We ran r2SCAN+rVV10 with HSE06 band edges on 1L-InSe supported on graphite (remark: this method failed a lab check: a barrier's change between two contacts, against spectra) and found that its Schottky barrier Φ_n is 0.391 eV and its Schottky barrier Φ_p is 2.021 eV.
When trigonal Sn2PbSi [P3m1] is calculated with hybrid DFT (HSE06), the lowest ω_opt(Γ) (< 0 if imaginary) is 24.92 cm-1.
We ran r2SCAN+SOC on CaP2S6 [C2/c] and found that its spin splitting of the valence band is 0.00 meV, its valence-band spin-splitting constant is 0.00 eV Å, its magnitude of the conduction-band spin splitting is 0.00 meV and its spin-splitting parameter α of the conduction band is 0.00 eV Å.
When tetragonal YFe4Ge6 [I-42m] is calculated with DFT (r2SCAN), the volume dependence of the magnetic moment, ∂ln m/∂ln V is 4.73 and the modulus of hydrostatic compression is 111 GPa.
We ran EV93 on GeI2 [P63mc] and found that its calculated VBM–CBM gap is 2.23 eV. Measurements on GeI2 (P-3m1) find a band gap of 2.59 eV (optical measurement).
We ran DFT (r2SCAN) on the (100) face of Heusler Ru2TiSn (half a plane of Ru termination above TiSn) and found that its E_vac − E_F is 3.47 eV.
We ran r2SCAN+U on trigonal LiMgMoF6 [P-31c] and found that its average Bader charge of Li is 0.92 e, its average Bader charge of Mg is 1.80 e, its average Bader charge of Mo is 2.17 e and its average Bader charge of F is -0.82 e.
When a neutral Sc vacancy in monoclinic YSc3O6 [P2_1/m] (in the scandium-rich limit, 2e position at fractional coordinates 0.45, 0.25, 0.33) is calculated with DFT (r2SCAN), the E_f is 13.01 eV.